What is the first ionization potential of Si? It is 787 kJ/mol.

In the gas phase, Cl has a first ionization potential of 1251 kJ/mol as a free atom.

In the gas phase, Dy has a first ionization potential of 573 kJ/mol as a free atom.

The first ionization potential of Cu is 745 kJ/mol.

In the gas phase, Os has a first ionization potential of 814 kJ/mol as a free atom.

In the gas phase, Pr has a first ionization potential of 528 kJ/mol as a free atom.